Compound; Space group; System; experimental value; Method; Remark; Result
C16H14N4O5; P-1; -; -; r²SCAN+rVV10; -; "electrons per atom (filled shells, N 2p) 3.3; band centre from the valence band top (filled shells, N 2p) -4.61 eV"
LaFe4Sb12; Im-3; -; shear modulus 57 GPa (skutterudite, 298 K, 99% dense), Young's modulus 141 GPa (ultrasound and nanoindentation), Poisson's ratio 0.23 (skutterudite, 298 K, 99% dense); AM05; -; "isotropic shear modulus 61.6 GPa; isotropic Young's modulus 153 GPa; isotropic Poisson's ratio 0.239; elastic constant C11 214 GPa; elastic constant C12 39.3 GPa; elastic constant C13 39.3 GPa"
Cu3TaTe3S; R3m; -; -; r²SCAN+rVV10; -; bulk modulus 41 GPa
Ti2Te3; R-3; -; -; SevenNet-0 (machine-learned potential); -; energy of formation -0.8 eV/atom
monolayer GaSe on Bi(0001); -; -; -; r²SCAN+rVV10 with HSE06 band edges; this method failed a lab check: a barrier's change between two contacts, against spectra; "electron barrier 0.667 eV; hole barrier 2.32 eV"
Sn5ZnS3Se3; R3; on the lattice of Cd5ZnS3Se3; -; MACE-MPA-0 (machine-learned potential); -; lowest optical phonon at the zone centre (negative if imaginary) -39.60 cm⁻¹
Ca2Mg(PO4)2·2H2O; P-1; vacant Mg site (Vac(Mg)), in the growth that favours it most; -; r²SCAN with HSE06 band edges; further charges may be stable; formation energy with Fermi level in mid gap -0.32 eV
MgNi2Ga2; P4/mbm; -; -; r2SCAN meta-GGA; -; "interband ε2 (3 eV) 9.9; interband ε2 (5 eV) 12"
scheelite-type potassium tetraoxotechnetate(VII); I41/a; (101) slab, outermost layer O, subsurface O, Tc and O, from the bulk band edges; -; r2SCAN meta-GGA; -; surface electron affinity 5.3 eV
GaTaVO6; P42nm; -; -; r²SCAN+U; -; "nearest neighbours (V–O) 1.90 Å; nearest neighbours (Ta–O) 1.95 Å; nearest neighbours (Ga–O) 1.96 Å"
zinc-blende beryllia; -; +1.5% biaxial strain in the (001) plane; unstrained BeO (P63mc): volume 6.90 Å³/atom (diffraction); WC; -; volume 7 Å³/atom
tetragonal Nb5Ge3; -; (101) slab; -; r2SCAN meta-GGA; -; surface energy 1.9 J/m2
Ti3C2N; Immm; -; -; r2SCAN meta-GGA; -; volume 10 Å³/atom
C7H14N4O3; P-1; -; -; r²SCAN+rVV10; -; "mean Bader basin volume (C) 7.7 Å³; mean Bader basin volume (H) 4.3 Å³; mean Bader basin volume (O) 17.1 Å³; mean Bader basin volume (N) 15.2 Å³"
hexagonal Mn3Ge; -; +1.2% biaxial strain in the (11-20) plane; -; DFT (PBEsol); -; lowest optical phonon at the zone centre (negative if imaginary) 126.3 cm⁻¹
Cs2VBr5; I4mm; -; -; r²SCAN+U+rVV10; -; site moments (V) 1.77 μB
NdRh2P2; P4/nmm; -; -; r2SCAN meta-GGA; -; bulk modulus 169 GPa
LaNiSi; I41md; -; -; r2SCAN meta-GGA; without LO-TO splitting; top optical phonon 302 cm-1
Rb3AuCl6; P21/c; -; -; r²SCAN+rVV10; -; "nearest neighbours (Au–Cl) 2.31 Å; nearest neighbours (Cl–Cl) 3.13 Å; nearest neighbours (Rb–Cl) 3.22 Å"
C14H17NO5; P21; -; -; r²SCAN+rVV10; -; "hole mass (along b) 8.4 m_e; hole mass (at 7° from a) 47 m_e"
AgHg2BSe4; I-4; -0.8% biaxial strain in the (001) plane; -; MACE-MPA-0 (machine-learned potential); -; lowest optical phonon at the zone centre (negative if imaginary) 24.46 cm⁻¹
C12H23Al2NO; P-1; -; -; r²SCAN+rVV10; -; "field gradient Vzz (N) 5.70 ×10²¹ V/m²; field gradient's asymmetry (N) 0.82; quadrupole coupling size (N) 2.82 MHz; highest NQR line (N) 2.70 MHz; field gradient Vzz (O) -19.3 ×10²¹ V/m²; field gradient's asymmetry (O) 0.69"
AgAuTe; F-43m; 197Au Mössbauer effect; -; r2SCAN meta-GGA; -; quadrupole splitting (Au) 0.00 mm/s
La2Mn12GaGe11; Cm; -; -; r2SCAN meta-GGA; -; energy of formation -0.2 eV/atom
AgZn2InTe4; I-42m; -; -; r²SCAN+rVV10; -; volume 31 Å³/atom
AgAlTe2(110) [I-42d]/MoSe2(0001) [P63/mmc] interface; -; -; -; r²SCAN+rVV10; -; "work of separation 0.209 J/m²; shortest distance across 3.48 Å; interface dipole -0.0854 eV"
C30H24Cl2N8O2; P-1; -; -; r²SCAN+rVV10; -; "mean Bader charge (C) 0.26 e; mean Bader charge (H) 0.13 e; mean Bader charge (O) -0.75 e; mean Bader charge (N) -1.11 e; mean Bader charge (Cl) -0.26 e"
Sr3Pt2Sn7; Cmmm; -; -; r2SCAN meta-GGA; -; "interband ε2 (0.5 eV) 63; interband ε2 (0.75 eV) 36; interband ε2 (1 eV) 28; interband ε2 (1.25 eV) 28; interband ε2 (1.5 eV) 25; interband ε2 (2 eV) 16"
Ta2Cr; I4/mmm; (110) slab; -; r²SCAN+rVV10; -; surface energy 3.0 J/m2
TlAlO2; P63/mmc; -; -; r2SCAN meta-GGA; -; density of states within about 0.2 eV of the Fermi level 0.091 states/eV per atom
KCd(NO2)3; R3; -; -; r2SCAN meta-GGA; -; bulk modulus 35 GPa
lead bromoiodide; Pnma; -; -; r²SCAN+rVV10; -; "vibrational free energy (50 K) 11 meV/atom; vibrational free energy (100 K) 0.0 meV/atom; vibrational free energy (200 K) -38 meV/atom; vibrational free energy (298 K) -88 meV/atom; vibrational free energy (600 K) -286 meV/atom; vibrational free energy (1000 K) -610 meV/atom"